Calculated properties

Mg1 Se2 Zn1 (space group P-4m2) by r2SCAN+rVV10 => volume 24.2 Å³ per atom
Fe2 Ni4 Pd1 Pt1 (space group Pmm2) by MACE-MPA-0 (machine-learned potential) => volume 12.5 Å³ per atom
NiZrSnO6 (space group P-1) by r2SCAN+U+rVV10 => volume 11.8 Å³ per atom
AlSb (space group F-43m) by GGA-PBEsol => volume 29.2 Å³ per atom [lab value: volume = 28.86 Å³/atom (diffraction)]
Ag2 Al1 Sr1 (space group P6<sub>3</sub>/mmc) by r²SCAN => volume 24.6 Å³ per atom
O7 Sc3 V1 (space group C222<sub>1</sub>) by r²SCAN => volume 10.9 Å³ per atom
CrRu6Ga5 (space group Immm) by r²SCAN => volume 13.5 Å³ per atom
VW5Cr4 (space group P4/mmm) by r²SCAN => volume 13.8 Å³ per atom